Calculated properties

compound & symmetry & system & method & remark & result & experiment \\
\hline
RaPdH2 & P4/mmm & - & r2SCAN+rVV10 & - & net spin moment 0.00 μB/atom & - \\
CdAs2O6 & P-31m & +2.25% uniaxial strain along [0001] & DFT-PBEsol & - & computed electronic band gap 2.08 eV & - \\
Cs2KFeF6 & Fm-3m & start: r²SCAN & G0W0@r2SCAN & - & QP gap Eg from r2SCAN-based G0W0 6.59 eV; spin-conserving Eg^dir (G0W0/r²SCAN) 8.39 eV; CBM spin splitting (G0W0, r²SCAN starting point) 2.18 eV; valence band edge spin splitting (G0W0 on r2SCAN) 1.80 eV & - \\
LiAlS2 & R3m & on the lattice of LiAlSe2 & GW (G0W0@PBE) & - & computed electronic band gap 2.94 eV & - \\
rocksalt EuTe & - & - & hybrid DFT (HSE06) & - & computed direct band gap 1.24 eV & - \\
ordered Ga₀.₅Sc₀.₂₅In₀.₂₅N & No. 166 & - & DFT (r2SCAN) & - & computed lowest direct band-gap energy E_dir 2.352 eV & - \\
SrMg₂ & No. 227 & - & DFT (r2SCAN) & - & mass per unit volume 2.40 g/cm³; formation energy ΔEcp relative to the most competing phases -35 meV/atom; atomisation energy per atom 1.85 eV atom⁻¹; DOS at the Fermi level 0.79 per eV per atom & - \\
Cd2MgS2Se & I-4m2 & - & PBE0@PBE & - & computed electronic band gap 3.01 eV & - \\
KCo4S4 & Cmmm & - & DFT (r2SCAN) & - & net spin moment 0.56 μB/atom & - \\
ordered Rb₀.₅Na₀.₅H & No. 129 & - & r2SCAN+rVV10 & - & mass per unit volume 2.28 g/cm³; formation energy ΔEcp relative to the most competing phases 17 meV/atom; atomisation energy per atom 1.93 eV atom⁻¹ & - \\
ZrS₂ & - & two-dimensional crystal & DFT (r2SCAN) & - & minimum optical phonon frequency ω_min at the Γ point (imaginary modes negative) 159.0 cm⁻¹ & - \\
Mn₃IrPd₂ & No. 10 & - & DFT-PBE & - & average volume per atom 14.2 Å³ per atom & - \\
Tl₂TiTeO₆ & No. 146 & - & r2SCAN+rVV10 & - & average volume per atom 16.6 Å³ per atom & - \\
Zr₂Pt₃AgSb₃ & No. 44 & - & hybrid DFT (HSE06) & - & computed electronic band gap 0.91 eV & - \\
α-SnO & No. 129 & two-dimensional crystal, 2 monolayers & PBE+D3(BJ) & - & cleavage energy 0.57 J/m^2 & - \\
CuAuTe & Cmcm & - & r2SCAN+rVV10 & - & net spin moment 0.00 μB/atom & - \\
w-AlN & - & at a pressure of 1.5 GPa & DFT-PBEsol & - & minimum optical phonon frequency ω_min at the Γ point (imaginary modes negative) 235.5 cm⁻¹; κl,avg (300 K) 328.3 W/mK; phonon thermal conductivity κph in the plane normal to c at 300 K 340.6 W/mK; c-axis phonon thermal conductivity κph at T = 300 K 303.6 W/mK; isotropic average of the lattice thermal conductivity tensor at 300 K in the absence of isotopic disorder 328.7 W/mK & AlN (2H, P63mc) at ambient pressure: thermal conductivity = 2.85 W/(cm K); AlN (P63mc) at ambient pressure: thermal conductivity = 260 W/(m K) (substrate ceramic), thermal conductivity = 170 W/(m K) (manufacturer's data) \\
LiReMn₂H₆ & No. 225 & - & DFT (r2SCAN) & - & mass per unit volume 6.44 g/cm³; atomisation energy per atom 3.05 eV atom⁻¹ & - \\
CsCoCl₄ & No. 15 & - & r2SCAN+U & the magnetic order is undecided & net spin moment 0.33 μB/atom & - \\
ordered Sc₀.₅In₀.₅N & No. 123 & - & DFT-PBEsol & - & average volume per atom 11.9 Å³ per atom & - \\
K₃Mn₄O₈ & No. 12 & - & DFT (r2SCAN) & - & site magnetic moment (max.) 3.25 μ_B; magnetisation μ0M 0.42 T; energy of the lowest non-ferromagnetic order relative to the ferromagnetic state -38 meV per magnetic atom & - \\
Li2HgSiTe4 & I-4 & - & hybrid DFT (HSE06) & - & formation energy -0.57 eV atom⁻¹ & - \\
Hf₅C₂N₃ & No. 12 & sulfur-for-carbon substitution (S_C), 1-in-6 replacement & rSCAN & - & density of states within about 0.4 eV of the Fermi energy 0.245 states/eV per atom & - \\
HgBr₂ & No. 166 & - & hybrid DFT (HSE06) & - & computed direct band gap 2.78 eV & HgBr2 (Cmc21): band gap = 3.6 eV (diffuse reflectance) \\